Computed values

formula	symmetry	case	experimental value	theory	remark	volume [Å³ per atom]
Ca2Ni4AgP3	P-4m2	-	-	DFT-HSE06	-	15
Rb2TlBiF6	P21/c	-	-	DFT-r2SCAN	-	22
stannite-type copper cadmium tin sulfide	-	uniaxial strain ε = +2.4% along [001]	-	PET-OMAD-S (machine-learned potential)	-	21
27R-silicon carbide	-	(0001)-plane biaxial strain: +0.8%	unstrained SiC (27-layer polytype, R3m): volume 10.34 Å³/atom (diffraction)	DFT-r2SCAN	-	10
AgIMg₂O₆	R3	R3 ordering, 62% unlike pairs	-	SevenNet-0 (machine-learned potential)	-	12
Au₂CuNb₃Zn₆	Cmmm	uniaxial strain ε = -1.2% along [010]	-	vdW-DF2	-	17
Mo₃S₆Se₂Sn	P3m1	-	-	HSE06+D3(BJ)	-	18
F₄LiNi	P2₁/c	-	-	r2SCAN+U	-	10
Ag₂Ca₃P₄Sn₂	P3̄m1	-	-	r2SCAN+rVV10	-	23
GeLi₂SiSr₂	P4mm	-	-	DFT-PBEsol	-	24
C₂NbW	Pmm2	-	-	r2SCAN+SOC	-	11
Ca2Ni2Rh	Immm	-	-	DFT-r2SCAN	-	18
TiNbMoCu	Pmmm	2 + 2 superlattice	-	BEEF-vdW	-	16
GaAlP2	I-42d	-	-	optB88-vdW	-	21
B₂CoFe	Pmc2₁	-	-	DFT-r2SCAN	-	8
SrNi3O4	Pm-3n	-	-	PET-OMAD-S (machine-learned potential)	-	10
Co₅Sc₆	Immm	-	-	DFT-r2SCAN	-	17
Mg2PdIn	P63/mmc	-	-	DFT-r2SCAN	-	20
YV5Co3	Pmma	-	-	DFT-r2SCAN	-	14
AgHoSrTe₃	P2₁/m	-	-	r2SCAN+rVV10	-	31
LiEu2Si3	C2/m	-	-	DFT-r2SCAN	-	22
CrHg₃	I4/mmm	-	-	DFT (LDA)	not the ground state	19
AgSe₃Te	C2/m	-	-	r2SCAN+rVV10	-	28
AlCsCuF₆	Imma	-	-	DFT-r2SCAN	-	14
AsClS	P2₁/c	-	-	r2SCAN+rVV10	-	25
Au₄ScZr₃	I4mm	-	-	DFT-HSE06	-	20
alpha-uranium trioxide	P3̄m1	-	UO3 (Pm-3m): volume 18.06 Å³/atom (diffraction)	DFT-r2SCAN	-	13
CrMoTa₄Ti₄	P1̄	-	-	DFT-r2SCAN	-	17
Cl₆Cs₂S	Fm3̄m	-	-	r2SCAN+rVV10	-	29
CaP₂Si	C2/c	-	-	DFT-r2SCAN	-	21
Au₄La₃Ni₂	C2/m	-	-	DFT-r2SCAN	-	23
AsGa₂In₂P₂Sb	P2	at p = 0.5 GPa	-	DFT-PBEsol	-	25